Simulation summary

DFT-PBE run on orthorhombic perovskite SmGaO3 finished: formation energy from the elements = -2.63 eV/atom
DFT-r2SCAN run on Na3Cu2OsO6 in C2/m finished: energy gain of the FM state over the most stable alternative spin configuration = -59 meV per magnetic atom
DFT-PBE run on fcc LaH3 finished: formation energy from the elements = -0.57 eV/atom
DFT-PBEsol run on Ge1 O8 Si2 Ti1 in P-1, at a pressure of 4 GPa finished: directional harmonic mean hole mass ⟨1/mh*⟩⁻¹ = 1.439 m0
DFT-r2SCAN run on Ag1 Cs1 H2 in R-3c finished: mass density = 4.26 g/cm^3, signed distance to the hull of all other phases (positive above) = 31 meV/atom, E_coh = 2.16 eV/atom
HSE06@PBE run on Mg2 N6 Si3 Zn1 in Cm, (010) surface, t_film = 13.8 Å finished: calculated bandgap = 2.51 eV
DFT-PBEsol run on Al1 In1 O3 in R3c, (11-20) surface, t_film = 7.7 Å finished: calculated bandgap = 1.81 eV
DFT-r2SCAN run on Li2GeTeO6 in R3 finished: K0 = 92 GPa
DFT-r2SCAN run on Mn1 Ni4 Sc1 in P63mc finished: maximum local magnetic moment = 4.01 μ_B, saturation magnetic polarisation Js = 0.88 T, abs(P(EF)) = 56 %, energy gain of the FM state over the most stable alternative spin configuration = 14 meV per magnetic atom
DFT-HSE06 run on CuBr3 in P3121 finished: calculated smallest direct gap = 0.56 eV
PET-MAD-S 1.6 (machine-learned potential) run on Mg1 Si1 Sr1 in P-6m2 finished: lowest Γ-point phonon frequency excluding acoustic modes (imaginary reported as negative) = 117.5 cm^-1
r²SCAN with independent particles and HSE06's gap, at 1064 nm run on Ag1 K2 P1 S4 in I-4, gap: HSE06, wavelength: 1064, thickness: 500 finished: refractive index n at 1064 nm (below the direct band gap) = 2.10, birefringence at 1064 nm (if below the direct band gap) = 0.107
PET-MAD, on structures that it relaxed and DFT didn't run on Re2RuOs2 in Ama2, (100) surface (remark: on (100), nearest to Os and Re) finished: machine-learned force field (MLFF) energy of side-by-side N2 dissociation products at MLFF-optimized geometries = -2.55 eV
r²SCAN+U run on Ba1 Ni1 O2 in Cmcm finished: maximum spin polarization of the current over all directions = 0.0 %, largest altermagnetic band splitting = 0.00 eV, avg. altermagnetic splitting ΔE_avg = 0.000 eV
r²SCAN+rVV10 run on Li2BaSrSb2 in Pmn21 finished: formation energy from the elements = -1.13 eV/atom
DFT-r2SCAN run on Bi1 Pd3 Tl2 Y3 in Amm2 finished: formation energy from the elements = -0.78 eV/atom
EAM (force field) run on γ-TiCu finished: average volume per atom = 14.8 A^3/atom; vs observed: volume 14.22 Å³/atom (diffraction)
DFT-PBE run on Al4 Ta1 Ti3 in I4/mmm finished: formation energy from the elements = -0.36 eV/atom
DFT-HSE06 run on B1 Cs4 I3 Se2 in C2/m finished: calculated smallest direct gap = 4.54 eV
HSEsol run on C3 Si2 Ti1 in I-4m2, (001)-plane biaxial strain: +3%, cell clamped out of plane finished: calculated minimum direct energy gap = 1.705 eV
a learned potential, quasi-harmonic to first order, on a structure that the potential relaxed and DFT didn't run on Hf3W2Ga3H in P63/mcm finished: αL (directional avg., 300 K, ML potential) = 9.8 ×10⁻⁶ K⁻¹, mean linear thermal expansion coefficient from 300 to 1000 K predicted by a machine-learning potential = 10.7 ×10⁻⁶ K⁻¹, thermodynamic Grüneisen parameter at 300 K computed with a machine-learned interatomic potential = 2.10, MLIP-predicted isochoric thermal pressure coefficient at 300 K = 5.09 MPa/K, a-axis CTE at 300 K (MLIP) = 9.5 ×10⁻⁶ K⁻¹, αb (300 K, MLIP) = 9.5 ×10⁻⁶ K⁻¹
DFT-r2SCAN run on K1 Ni1 Po2 in R-3m finished: net spin moment = 0.00 μ_B/atom
DFT-r2SCAN run on Bi1 F6 Na1 Sr1 in Imm2 finished: calculated smallest direct gap = 5.75 eV
DFT-HSE06 run on Al1 Ga1 Li2 Se4 in I-4 finished: calculated bandgap = 3.58 eV